Calculated properties

## CaGe3Te4 in R3m
r2SCAN+rVV10 results
hole mass in the heaviest direction: 0.77 mₑ
holes' distance to the next band at their edge: 0.80 eV
electrons' least distance to the next band, among the states near their edge: 0.00 eV
holes' least distance to the next band, among the states near their edge: 0.09 eV
greatest mass of either carrier in any direction: 0.77 mₑ

## NaTl-type LiGa
MACE-MPA-0 (machine-learned potential) results
volume: 15.2 Å³ per atom
experiment: volume = 14.67 Å³/atom (diffraction)

## LiYSF2 in Cmcm
r²SCAN results
calculated band gap: 2.50 eV

## BaB5C in P4mm
r²SCAN results
phonon-limited resistivity at 300 K: 6.9 μΩ cm

## MnFe2O4 in Imma
r2SCAN+U results
volume: 11.3 Å³ per atom
experiment: MnFe2O4 (Fd-3m): volume = 10.96 Å³/atom (diffraction)

## Sc4NCl6 in Pbam
r2SCAN+rVV10 results
density: 2.83 g/cm³
energy above competing phases: 6 meV/atom
cohesive energy: 5.00 eV/atom
states at Fermi level: 0.40 per eV per atom

## hafnium niobium carbide (HfNbC2) in P4/mmm, SL with (m, n) = (1, 1)
GGA-PBEsol results
resistivity from phonons at 300 K (in the basal plane): 21.49 μΩ cm
resistivity from phonons at 300 K (along c): 14.55 μΩ cm
electron-phonon coupling constant λ: 0.609
electrons' mean free path at 300 K: 5.971 nm

## V2FePt3 intermetallic in P2/c
r²SCAN results
density: 14.53 g/cm³
cohesive energy: 5.73 eV/atom
states at Fermi level: 0.596 per eV per atom

## MoTiGe2Si2 in F222
r²SCAN results
lowest optical phonon at the zone centre (negative if imaginary): 137.8 cm⁻¹

## thallium scandium telluride (TlScTe2) in R-3m
r²SCAN results
electronic permittivity: 10.98

## 4H polytype of SiC containing 10^18.3 Al dopant atoms/cm³ after growth at 1800 °C with anion share 0.8
VASP (PBEsol with hybrid band edges) results
log10 of the holes per cm³: 16.09
acceptor level: 0.354 eV
log10 of the compensating charge per cm³: 14.22
supersaturation: -1.07 eV

## potassium palladium boride (KPd6B2) in P-31m
r²SCAN results
volume: 19.7 Å³ per atom